Simulation summary

CuTe (space group No. 129) / r2SCAN+rVV10 / volume 22.7 Å³ per atom [experiment: CuTe (Pmmn): volume 22.45 Å³/atom (diffraction)]
Mg₃Mn₂Ge₂Te₇ (space group No. 156) / r²SCAN / volume 31.4 Å³ per atom
Y₂PtGe₆ (space group No. 38) / r²SCAN / volume 20.1 Å³ per atom
Li₂MnUSe₄ (space group No. 10) / r²SCAN / volume 22.0 Å³ per atom
orthorhombic CuGeO₃ / r2SCAN+rVV10 / volume 11.7 Å³ per atom [experiment: volume 11.95 Å³/atom (diffraction)]
Fe₃₂AsSe₈S₂₃ (space group No. 35) / r²SCAN / volume 20.2 Å³ per atom
LaYIr₂As₂ (space group No. 44), superlattice with a 1 + 1 repeat / r²SCAN / volume 21.2 Å³ per atom
NbRu₂Zn (space group No. 225), pressure: 10 GPa / HSE / volume 13.8 Å³ per atom
MgPt6Pd (space group Fm-3m) / GGA-PBEsol / volume 14.9 Å³ per atom
In₅Ga₆ (space group No. 12) / r²SCAN / volume 22.1 Å³ per atom
SrCdO₂ (space group No. 166) / r²SCAN / volume 20.1 Å³ per atom
TiAuIn₂ (space group No. 123) / GGA-PBEsol / volume 18.7 Å³ per atom
half-Heusler TaCoSn / PET-OMAD-S (machine-learned potential) / volume 17.0 Å³ per atom
Co3NiSi8 (space group Pm-3m), +1.5% biaxial strain in the (110) plane / GFN1-xTB (tight binding) / volume 14.1 Å³ per atom
C₆H₈N₈O₈ (space group No. 12), pressure: 3 GPa / HSE06+D3 / volume 8.6 Å³ per atom [experiment: C6H8N8O8 (C2/m) at ambient pressure: volume 9.69 Å³/atom (294 K, diffraction)]
InGa₃O₆ (space group No. 8) / HSE / volume 11.8 Å³ per atom